First-principles data

r²SCAN predicts that tetragonal Sr2AgZn3Si4 (space group P-4m2) has a mass density of 5.08 g/cm^3. r²SCAN predicts that orthorhombic ZrSnO4 (space group Cmmm) (remark: the crystal is unstable) has an energy cost of O2 loss of 5.36 eV per molecule. r²SCAN predicts that rhombohedral RbIn3Cr2O8(OH)6 (space group R-3m) has an incompressibility of 38 GPa. r2SCAN+rVV10 predicts that a-B72C7H7N14 (2.452 g/cm3) (remark: a learned potential made the glass) has a tensile modulus of 339.892 GPa, a mean coordination number of 4.905, a bond length averaged over all bonds of 1.706 angstrom, a per-atom formation energy of -0.073 eV per atom and a pressure of 2.169 GPa. GGA-PBEsol gives a neutral vacant zinc site (site 3 of 7) in rhombohedral Zn7S4Te3 (space group R3m) (42 atoms per supercell, pure elements as reference) a formation energy of 3.37 eV. rVV10, Reuss's bound, as under hydrostatic pressure gives orthorhombic BaV2O6·H2O (space group P212121) an incompressibility of 33 GPa. r²SCAN predicts that rhombohedral ZnSbF6 (space group R-3) has a ρλ along the worst axis of 37.3 ×10⁻¹⁶ Ω m². r2SCAN+D3(BJ) gives C7H10NO5P (space group P-1) (at 2 GPa) a dilatation ΔV/V of -8.814 %. When ZnS (P63mc) is measured, the volume is 19.78 Å³/atom (16-layer polytype, diffraction). PET-OMAD-S (machine-learned potential) gives hexagonal zinc sulfide (ZnS) (space group P63mc) a cell volume per atom of 19.2 Å³/atom. r2SCAN+rVV10 and r2SCAN gives orthorhombic C4H8ClLiO2 (space group P212121) a max. longitudinal piezo coefficient e of 0.00 C/m², a highest longitudinal piezoelectric charge constant d of 0.2 pC/N, an absolute value of the hydrostatic piezoelectric modulus dh of 0.0 pC/N, a largest squared thickness coupling factor of 0.0 %, a maximum thickness-shear-mode (TSM) coupling coefficient k² of 0.0 % and a maximum effective transverse piezoelectric coefficient e31,f of 0.01 C/m². r2SCAN+rVV10 predicts that Mg(0001) grown on YGe(001) has a work of separation of 1.35 J m⁻², a minimum interfacial distance of 2.72 angstrom and a contact potential difference Φ(Mg) − Φ(YGe) of 0.607 eV. r²SCAN gives a neutral copper interstitial in rhombohedral strontium nitride hydride (Sr2NH) (space group R-3m) (supercell of 28 atoms) a net spin magnetisation per cell of 1 μ_B and a maximum local spin moment of 0.098 μ_B.